KNaSe2S [P2_1]
functional: r2SCAN, of the electrons alone, at long wavelengths
optical anisotropy Δn: 0.883
real part of the refractive index: 2.399

GaBAs2 [P-4m2], (001) plane strained biaxially by +1%
functional: PET-MAD-S 1.6 (machine-learned potential)
direction-averaged lattice contribution to the thermal conductivity at 300 K: 60.05 W m⁻¹ K⁻¹
lattice thermal conductivity perpendicular to the c axis at 300 K: 65.72 W m⁻¹ K⁻¹
lattice thermal conductivity parallel to c (300 K): 48.71 W m⁻¹ K⁻¹
Tr(κL)/3 at 300 K with zero isotopic mass variance: 63.44 W m⁻¹ K⁻¹

RhSn [P-62m]
functional: r2SCAN
volume: 19.5 Å³ per atom
lab value: RhSn (P213): volume 16.92 Å³/atom (diffraction)

Sc2PC2 [I4/mmm], constrained to the Sc2BC2 lattice
functional: PBEsol
ρλ along the c-axis: 7.764 10⁻¹⁶ Ω m²

Nb3Ga2 [P4/mbm]
functional: PBEsol, fully quasi-harmonic
PBEsol orientation-averaged coefficient of linear thermal expansion α at 300 K in the full quasiharmonic approximation: 7.4 ppm/°C

ordered Sc0.5In0.5N [P3m1]
functional: GW (G₀W₀@PBE)
calculated band gap Eg: 2.21 eV

ZnSe [F-43m], constrained to the ZnS lattice
functional: HSE06@PBE
calculated band gap Eg: 3.18 eV
lab value: unstrained ZnSe (phase not stated): band gap 2.82 eV (direct (Γ), extrapolated to 0 K)

TaNb5P6 [Imm2]
functional: PBE
a-axis length: 3.341 Å
b lattice parameter: 10.04 Å
unit-cell parameter c: 11.42 Å
ρ_calc: 7.209 g/cm^3
avg. NN distance rNN: 2.539 Å
minimum interatomic distance: 2.539 Å

normal spinel Mg2TiO4 [Fd-3m]
functional: mBJ
calculated band gap Eg: 5.38 eV

rock-salt CaS [Fm-3m], +2.4% uniaxial strain along [001]
functional: GLLB-SC
hole effective mass (harmonic mean over directions): 0.600 m0

SrNi2Si [P63/mmc]
functional: PBEsol
resistivity of a square wire of width 8 nm at 300 K: 14.1 micro-ohm cm

MgZr2CF4 [R-3m]
functional: r2SCAN+rVV10
minimum plasma frequency over polarization directions: 0.01 eV
solar absorptivity of a planar surface: 45 %
plasmonic quality factor −ε1/ε2 at 1550 nm: 2.48
optical reflectivity at a wavelength of 1550 nm: 67 %
reflectance contrast between polarisations at 1550 nm: 71 points

Li2RhPb [F-43m]
functional: r2SCAN+rVV10
volume: 15.9 Å³ per atom

TiNF [Pmmn]
functional: r2SCAN+D3
volume: 11.3 Å³ per atom

Be-doped GaAs (10^17.8 cm⁻³) grown at 850 °C with an anion share of 1
functional: r2SCAN
log₁₀(p/cm⁻³): 17.73
μ − μ_sat: -0.966 eV

MgZn2SSe2 [I-4m2]
functional: PET-OMat-S (machine-learned potential)
remark: without LO-TO splitting
highest optical phonon frequency at Γ: 330 1/cm

La3Pt4In4 [Pbam]
functional: r2SCAN
ρ_calc: 10.19 g/cm^3
E_hull (compound itself excluded from the hull): 78 meV atom⁻¹
cohesive energy Ec: 4.96 eV atom⁻¹
total density of states (TDOS) at EF: 0.68 per eV per atom

Tl3BiTe3 [Cc]
functional: r2SCAN+rVV10
ρ_calc: 8.47 g/cm^3
E_hull (compound itself excluded from the hull): 42 meV atom⁻¹
cohesive energy Ec: 2.76 eV atom⁻¹

Cs2CrI2Cl2 [Cmce]
functional: PBE
magnetic moment: 0.57 μB per atom

Li2PdCl5 [C2/m]
functional: r2SCAN+rVV10
minimum plasma frequency over polarization directions: 0.10 eV
solar absorptivity of a planar surface: 64 %
plasmonic quality factor −ε1/ε2 at 633 nm: 0.00
optical reflectivity at a wavelength of 633 nm: 34 %
luminous transmittance T_lum at a film thickness of 10 nm: 73 %

MgPH2Br [I212121]
functional: r2SCAN
formation enthalpy: -0.66 eV atom⁻¹

KSi2O2F5 [C2]
functional: PBE
ρ_calc: 2.16 g/cm^3
E_hull (compound itself excluded from the hull): 28 meV atom⁻¹
cohesive energy Ec: 5.21 eV atom⁻¹

PbI4 [R-3m]
functional: rev-vdW-DF2
magnetic moment: 0.00 μB per atom

orthorhombic YF3 [Pnma]
functional: HSE06
calculated band gap Eg: 10.26 eV

ordered Mg0.5Zn0.5O [P4/mmm]
functional: PET-MAD-S 1.6 (machine-learned potential)
volume: 9.5 Å³ per atom

InGeTe [P-3m1], temperature: 600, doping: 20
functional: r2SCAN
calculated bandgap including spin-orbit coupling (negative if the bands overlap): 0.04 eV

SrIr2Si2 [I4/mmm]
functional: r2SCAN+rVV10, for the best-conducting or the mean polarisation
remark: above a zero of ε1 at 2.00 eV that is too damped to count
lowest plasmon energy (best-conducting or mean polarization): 16.53 eV

ordered Zr0.25Ti0.75O2 [P2], uniaxial strain ∥ [001]: -0.8%
functional: HSE03
calculated band gap Eg: 4.16 eV

Ag2NiMnO4 [P2/m]
functional: r2SCAN+U
formation enthalpy: -1.16 eV atom⁻¹

Mo [Im-3m]
functional: WC
density of states N(E) averaged over approximately EF ± 0.4 eV: 0.649 states/eV per atom

LaRh2B2C [I4/mmm]
functional: r2SCAN
electrical resistivity due to phonon scattering at 300 K in the direction of highest conductivity, calculated with r²SCAN: 13.45 micro-ohm cm
resistivity anisotropy ρ_max/ρ_min (r2SCAN): 1.72
Ziman resistivity ρe-ph at T = 77 K (r²SCAN): 2.16 micro-ohm cm
temperature coefficient of the phonon-limited resistivity at 300 K in r2SCAN: 0.403 % per K
Drude relaxation time at 300 K (r2SCAN): 15.8 fs
r2SCAN plasma frequency: 4.45 eV

B2 ScAg [Pm-3m], at p = 2.5 GPa
functional: PBEsol
density of states N(E) averaged over approximately EF ± 0.2 eV: 0.817 states/eV per atom
mean Fermi speed: 4.523 10⁵ m/s
Drude plasma energy ħω_p averaged over directions: 5.104 eV
directionally averaged resistivity–mean free path product: 10.04 10⁻¹⁶ Ω m²